Computed values

| Formula | Symmetry | Case | Functional | Bulk modulus B [GPa] | experiment |
|---|---|---|---|---|---|
| antiperovskite potassium auride oxide | - | - | DFT (PBEsol) | 21 | - |
| cubic strontium chloride | - | - | DFT (PBEsol) | 39 | bulk modulus 36.81 GPa (fluorite, single crystal, 298 K, adiabatic, Hill average from single-crystal elastic constants, Brillouin scattering) |
| YRu2Ge2 | I4/mmm | - | PET-OMAD-S (machine-learned potential) | 136 | - |
| NiRuSi4 | P4/mmm | 1 + 1 superlattice | PET-OMat-S (machine-learned potential) | 152 | - |
| TlAl2AsO6 | C2/m | - | r2SCAN+rVV10 | 84 | - |
| Li2TiSiO5 (lithium titanium silicate) | P-1 | - | r2SCAN meta-GGA | 72 | - |
| RbKTe | F-43m | - | rSCAN | 13 | - |
| LaMg2Ni | Cmcm | - | DFT (PBE) | 51 | - |
| AgMo3 | Pm-3m | - | DFT (PBEsol) | 244 | - |
| L12 Pt3Ga | - | - | r2SCAN meta-GGA | 241 | - |
| InGa3As2SbP | Pm | 1 + 1 superlattice | PET-OMAD-S (machine-learned potential) | 59 | - |
| rock-salt thallium iodide | - | - | DFT (PBEsol) | 19 | TlI (Cmcm): bulk modulus 17.1 GPa |
| antifluorite rubidium telluride | - | - | PET-OMAD-S (machine-learned potential) | 12 | - |
| HfMo3N4 | P-6m2 | - | DFT (PBEsol) | 336 | - |
| MoSiC2 | P6_3mc | - | DFT (PBEsol) | 224 | - |
| TiCuAl | I4mm | - | DFT (PBEsol) | 133 | - |
| ScYN2 | R3m | - | DFT (PBEsol) | 131 | - |
| InAlN2 | R-3m | +2.25% shear strain between [1-100] and [0001] | DFT (PBEsol) | 214 | - |
| half-Heusler lithium magnesium nitride | - | - | DFT (PBEsol) | 103 | - |
| MgGa | P4/mmm | - | DFT (PBE) | 46 | - |
| Sc3In | Pm-3m | - | PET-OMAD-S (machine-learned potential) | 59 | - |
| cassiterite (tin dioxide) | - | -2% biaxial strain in the (001) plane | DFT (PBEsol) | 219 | unstrained SnO2 (rutile, P42/mnm): bulk modulus 218 GPa (K' assumed 7) |
| MgTeO3 | R-3 | - | r2SCAN+rVV10 | 40 | - |
| cubic Laves phase ZrMn2 | - | no spin | DFT (PBE) | 196 | ZrMn2 (P63/mmc): bulk modulus 150 GPa (powder, high-pressure X-ray diffraction) |